DFT results

orthorhombic CSiTa3 (Cmcm); DFT-r2SCAN; ΔE_f: -0.7 eV atom⁻¹
tetragonal Ag3O4P (I-42m); MS2; ΔE_f: -1.1 eV atom⁻¹ [observed: Ag3O4P (P-43n): formation enthalpy = -988.31 kJ/mol, or -1.2804 eV/atom]
BaLaI5 (P21/m); r2SCAN+rVV10; theoretical smallest direct gap: 2.49 eV; bandgap calculated with spin–orbit coupling (SOC): 2.26 eV
monoclinic AuBi2Sb2Sr4 (C2/m); r2SCAN+rVV10; average Bader charge of Sr: 1.41 e; average Bader charge of Au: -0.92 e; average Bader charge of Bi: -1.01 e; average Bader charge of Sb: -1.34 e
Li2BiSbTe4 (P2/m); r2SCAN+rVV10 shifted to the HSE06 gap; theoretical offset of the absorption onset above the band gap: 0.32 eV; photon energy at which the direct absorption coefficient reaches 10 μm⁻¹: 1.79 eV; direct contribution to the absorption coefficient at 589 nm: 27 per μm; theoretical maximum power conversion efficiency of a 0.5 μm thick solar cell from direct absorption: 25.8 %
orthorhombic La5P2Si2 (Cmce), neutral phosphorus vacancy, μ_P at the P-rich limit; r2SCAN+rVV10; unrelaxed E_form: 4.32 eV; change in total magnetic moment: 1.7 μ_B
monoclinic AgAu4 (C2/m); DFT-r2SCAN; V/N: 17 Å3/atom
LaPO4 (I41/a); rev-vdW-DF2; V/N: 12 Å3/atom [observed: LaPO4 (P21/c): volume = 12.66 Å³/atom (diffraction)]
monoclinic K2PbS4Th (P2/m); r2SCAN+rVV10; 5f orbital population per Th atom (occupied states): 0.6; occupied Th 5f band centre relative to the VBM: -1.54 eV; 3p orbital population per S atom (occupied states): 4.8; occupied S 3p band centre relative to the VBM: -1.93 eV
monoclinic BiIrO6Sr2 (P21/c); DFT-r2SCAN; unsigned on-site spin magnetic moment (Ir, w/ SOC): 0.67 μ_B
tetragonal Ag3Ga2InSe6(105) (I-4), terminated by AgSe over Ag, from the bulk band edges; DFT-HSE06; surface ionization potential: 5.9 eV
In(TeO3)Br (P21/c); r2SCAN+rVV10; stiffness matrix element C46: -6.5 GPa
tetragonal Ba9NZn4 (I4/m); r2SCAN+rVV10; net magnetization: 0.0 μB per atom
tetragonal Br2Cu2O4Yb3 (I4/mmm); r2SCAN+rVV10; principal EFG component V_zz at the Cu site: 9.03 ×10²¹ V/m²; copper electric field gradient (EFG) asymmetry parameter: 0.00; Cu quadrupolar coupling constant C_Q (absolute value): 48.0 MHz; highest nuclear quadrupole resonance frequency of copper: 24.0 MHz; principal EFG component V_zz at the O site: 5.68 ×10²¹ V/m²; oxygen electric field gradient (EFG) asymmetry parameter: 0.27
monoclinic AlCr8 (C2/m); SevenNet-0 (machine-learned potential) (remark: without LO-TO splitting); highest optical phonon frequency at Γ: 346 cm⁻¹
monoclinic C6H8BrNO (P21/c); r2SCAN+rVV10; bulk elastic modulus: 17 GPa
triclinic GeKTe3Tl (P-1); r2SCAN+rVV10; E_hull: 23 meV/atom; cohesive energy: 2.95 eV atom⁻¹; crystallographic density D_x: 5.47 g/cm3; formation energy E_f calculated with spin–orbit coupling (SOC): -0.459 eV atom⁻¹
cubic O12Sc2Si3Sr3 (Ia-3d); DFT-r2SCAN; r²SCAN bandgap excluding SOC: 4.30 eV
tetragonal MgSc2Zr (P4/mmm); DFT-PBEsol; lowest ω_opt(Γ) (< 0 if imaginary): 140.5 cm⁻¹; ab-plane electron-phonon resistivity at 300 K: 47.52 micro-ohm cm; phonon contribution to the c-axis resistivity at 300 K: 82.84 micro-ohm cm; electron-phonon coupling parameter: 0.665; electron mean free path λ (300 K): 3.168 nm
stillwellite-type AsBBaO5(10-10), terminated by O over O and BaAs, from the bulk band edges; DFT-r2SCAN; surface ionization potential: 7.3 eV
Ga5P2As3 (I-4m2); DFT-HSE06; theoretical smallest direct gap: 1.907 eV [observed: GaAs0.6P0.4 (alloy, F-43m): band gap = 1.91 eV (300 K)]
tetragonal SbSrTi (I4/mmm), +0.5% (110) biaxial strain; DFT-PBEsol; lowest ω_opt(Γ) (< 0 if imaginary): 80.17 cm⁻¹
columbite-type MnO6Ta2; r2SCAN+U shifted to the HSE06 gap; refractive index for 589 nm light polarised parallel to the a-axis: 2.30; RI at 589 nm (along b): 2.23; RI at 589 nm (along c): 2.26
4H-GeC (P63mc), -4.5% uniaxial strain along [0001]; GW (G0W0@PBEsol); theoretical energy band gap: 2.4 eV
trigonal AlO6ScW (P-31c), T = 600 K; DFT-r2SCAN; lattice thermal conductivity along the a axis within a single 100 nm grain: 2.9 W/mK; κ_L ∥ b (within one 100 nm grain): 2.9 W/mK; phonon thermal conductivity in the c direction inside one 100 nm grain: 2.5 W/mK
Ba3Sr2Ca4Mg3Si6O24 (P3); r2SCAN+U, scaled to measurement; Mn²⁺ luminescence energy from r2SCAN+U: 1.88 eV
Sr2IrPdN (P4/mmm); DFT-r2SCAN; worst-axis resistivity scaling figure of merit ρ_0 × λ: 117 ×10⁻¹⁶ Ω m²
monoclinic K2O6PV (P21/c); DFT-r2SCAN; E_hull: 0.0 meV/atom; cohesive energy: 5.19 eV atom⁻¹; crystallographic density D_x: 2.63 g/cm3
Zn2Ga2Sn (I4/mmm); DFT-r2SCAN; theoretical energy band gap: 0.0 eV
hexagonal Mo3Se8W(0001) (P-6m2), terminated by Se over Mo, Se, Se and W, from the bulk band edges; DFT-HSE06; surface electron affinity (EA): 3.9 eV
K2Ni2O3 (I213); r2SCAN+U; ΔE_f: -1.1 eV atom⁻¹
trigonal B4P3Sb (P3m1), under uniaxial strain of -0.5% in the [1-100] direction; DFT-r2SCAN; lowest ω_opt(Γ) (< 0 if imaginary): 110.6 cm⁻¹